Within r²SCAN+rVV10, Sr6TeSe3S2 in C2/m (at 600 K) is found to have a frequency at 50% cumulative lattice thermal conductivity for 100 nm grains of 58 cm^-1 and a frequency at 90% cumulative lattice thermal conductivity for 100 nm grains of 110 cm^-1.
CuHfKSSe2 in Cmcm, no. 63 was studied in DFT (r2SCAN), where its average on-site IFC (K) equals 28 N/m, its average on-site IFC (Cu) equals 74 N/m, its average on-site IFC (Hf) equals 133 N/m, its average on-site IFC (Se) equals 116 N/m and its average on-site IFC (S) equals 127 N/m.
Within DFT (r2SCAN), Hf4ZnGaN2 in P-6m2 is found to have a calculated band-gap energy (incl. SOC) of 0.00 eV.
Within DFT (r2SCAN), double perovskite La2MgO6Pt is found to have a most intense Raman peak of 675 cm^-1, an area percentage of the strongest Raman peak of 26, a scattering efficiency of the most intense Raman band of 410 ×10⁻⁹ per cm per sr, a Raman efficiency summed over all modes of 1600 ×10⁻⁹ per cm per sr and an average electronic permittivity ε_el of 5.03.
GaN in R3m, no. 160 was studied in GFN1-xTB (tight binding), where its V/N equals 12.9 Å³ per atom. Measurements on GaN (P63mc) find a volume of 11.52 Å³/atom (diffraction).
Within DFT (r2SCAN), ordered In0.75Al0.25P0.75As0.25 in Amm2, no. 38 (-2.4% equibiaxial strain in (010)) is found to have a total (electronic + ionic) dielectric constant of 11.7.
Ni2PdSi2 in C2/m, no. 12 was studied in DFT (r2SCAN), where its density of states at the Fermi level equals 0.28 per eV per atom.
CSiTi2 in P4/mmm, no. 123 (uniaxial strain ε = +1% along [100]) was studied in hybrid DFT (HSE06), where its V/N equals 13.1 Å³ per atom.